Simulation summary

At the r²SCAN level, Mg8NiIn2 [Immm, No. 71] shows a volume of 21.0 Å³/atom.
At the EAM (force field) level, MoNiAg2Al6 [Amm2] (at 9 GPa) shows a volume of 15.1 Å³/atom.
At the GGA-PBEsol level, Sc3PBi2 [P-3m1, No. 164] shows a volume of 23.2 Å³/atom.
According to GGA-PBEsol, MnAl5 [P6322, No. 182] has a volume of 14.1 Å³/atom.
According to r²SCAN, DyNbO4 [C2/c, No. 15] has a volume of 12.3 Å³/atom.
According to r²SCAN, CoRuRh6 [P4/mmm, No. 123] has a volume of 13.4 Å³/atom.
According to r²SCAN, cubic antiperovskite Na3OCl has a volume of 17.8 Å³/atom. In experiments on it, the volume is 18.18 Å³/atom (diffraction).
At the HSE level, MgK2ZnH6 [Fm-3m] shows a volume of 12.1 Å³/atom.
At the r²SCAN level, Ho2HgO4 [C2/m, No. 12] shows a volume of 14.5 Å³/atom. In experiments on Ho2HgO4 (C2/m), the volume is 14.80 Å³/atom (diffraction).
According to r²SCAN, Y2Cu4Zn3Al [P-4m2, No. 115] has a volume of 16.7 Å³/atom.
According to r²SCAN, Co2NiPdAl4 [R-3m, No. 166] has a volume of 12.4 Å³/atom.
According to r2SCAN+rVV10, La3Pt3Bi4 [I-43d, No. 220] has a volume of 26.4 Å³/atom.
At the r²SCAN level, Mg6NiAg2 [P-62m] shows a volume of 18.5 Å³/atom.
At the r2SCANh level, HgCdAs4 [F222, No. 22] shows a volume of 25.5 Å³/atom.
At the r2SCAN+rVV10 level, Na2Ca3Cl8 [C2/m, No. 12] shows a volume of 27.4 Å³/atom.
According to PET-MAD-S 1.6 (machine-learned potential), Co2SbAsSe2 [P21] has a volume of 16.9 Å³/atom.
At the r²SCAN level, NbPd4Zn5 [P4/mmm] shows a volume of 14.3 Å³/atom.
At the MACE-MPA-0 (machine-learned potential) level, NbCr2C2N [Amm2, No. 38] shows a volume of 9.3 Å³/atom.
At the r²SCAN level, YWO4 [C2/c, No. 15] shows a volume of 12.1 Å³/atom.
At the r2SCAN+rVV10 level, CuGa2RhS5 [Pm, No. 6] shows a volume of 18.6 Å³/atom.
At the r²SCAN level, V2FeB2 [P4/mbm, No. 127] shows a volume of 9.4 Å³/atom.
At the HSE level, Sr2Sc2O5 [Cmce, No. 64] shows a volume of 12.7 Å³/atom.
According to r²SCAN, Tb4Ti3O12 [R-3] has a volume of 11.3 Å³/atom.
According to r²SCAN, Hf2V5Ni3 [P2/m, No. 10] has a volume of 14.0 Å³/atom.
At the r2SCAN+rVV10 level, Na3UGe2Se6 [C2/m, No. 12] shows a volume of 24.3 Å³/atom.
At the MACE-MPA-0+D3(BJ) (machine-learned potential) level, MgHgZnTe3 [Imm2, No. 44] shows a volume of 32.4 Å³/atom.
At the r²SCAN level, Sr3ZnO4 [Cmmm, No. 65] shows a volume of 15.6 Å³/atom.
According to r²SCAN, Li3Sr2TaN4 [Pnnm, No. 58] has a volume of 13.6 Å³/atom.
According to r²SCAN, CuNi3O6 [P-1] has a volume of 10.2 Å³/atom.
According to r2SCAN+rVV10, TiSbTe4 [P4/mcc, No. 124] has a volume of 28.5 Å³/atom.
According to optPBE-vdW, Ge2SSe [R3m, No. 160] has a volume of 25.2 Å³/atom.
According to r²SCAN, CuCNO [P63mc, No. 186] has a volume of 12.2 Å³/atom.